First-principles data

DFT-LDA run on α-B, -2.4% biaxial strain in the (10-10) plane finished: directionally averaged hole effective mass (harmonic mean) = 0.282 m_e [experimental value: unstrained B (β-rhombohedral, R-3m): hole mass = 1.8 m_e]
r2SCAN, of the electrons alone, at long wavelengths run on Ba5Zr5Ge2S19 [P21/m] finished: n = 2.796, double refraction = 0.084
r2SCAN+rVV10 run on BaBeSi [P6₃/mmc, hexagonal] finished: modulus of rigidity (G) = 37 GPa, Young's modulus (Y) = 89 GPa
TPSS run on V₄Fe₄BiSb₃ [P4̄3m, cubic] finished: calculated electronic band gap = 0.40 eV
r2SCAN meta-GGA run on bcc Na, +1% biaxial strain in the (110) plane finished: average DOS within approximately ±0.2 eV of the Fermi level = 0.443 states/eV per atom, mean Fermi speed = 11.20 10⁵ m/s, polarization-averaged intraband plasma energy = 6.080 eV, orientationally averaged ρλ figure of merit = 14.43 10⁻¹⁶ Ω m², strain energy = 0.065 meV/atom, mean in-plane stress (negative in compression) = 0.081 GPa [experimental value: unstrained Na (Im-3m): plasma energy = 5.7 eV (Drude fit to optical data)]
GGA-PBE run on SrS [Fm3̄m, cubic], on the lattice of CaS finished: calculated electronic band gap = 1.96 eV [experimental value: unstrained SrS (face-centred cubic, Fm-3m): band gap = 4.3 eV]
VASP (PBEsol) run on GaSb, doped with 10^19.72 cm⁻³ Mg, grown at 700 °C with anion share 0.8 (remark: in holes, at the solubility limit) finished: log10 doping limit (cm⁻³) = 20.09
r2SCAN meta-GGA run on TaNiB₂ (101) [Pnma, orthorhombic], no spin finished: work function φ = 4.54 eV
r2SCAN+U with independent particles and HSE06's gap, at long wavelengths run on Ni₃TeO₆ [R3̄, rhombohedral], gap: HSE06, wavelength: 589, thickness: 500 finished: independent-particle refractive index in the long-wavelength limit = 2.02, long-wavelength birefringence in the independent-particle approximation = 0.087
PBE, from the optical spectrum run on Y₃CuC₄ [Immm, orthorhombic], wavelength: 633, thickness: 10 finished: plasma frequency of the Drude term = 3.05 eV
PET-OMAD-S (machine-learned potential) run on K4H3I [Pm-3m] finished: Debye temperature Θ_D from the average sound velocity = 234.8 K
r2SCAN+rVV10 run on Na₃TaS₄ [P4̄3m, cubic] finished: mean atomic volume = 40.0 A^3/atom
r2SCAN with independent particles and HSE06's gap run on wurtzite CuH finished: theoretical maximum solar cell efficiency for a film 50 nm thick = 5.3 %
HSE06 hybrid DFT run on RbMn₂AsS [I4mm, tetragonal] finished: calculated electronic band gap = 1.88 eV
r2SCAN meta-GGA run on ordered InAs₀.₅P₀.₅ [P3m1, trigonal] finished: m_e* = 0.07 m_e
r2SCAN meta-GGA run on TaCoNiAl [P4mm, tetragonal] (remark: without LO-TO splitting) finished: highest-frequency Γ mode without LO–TO splitting = 345 cm^-1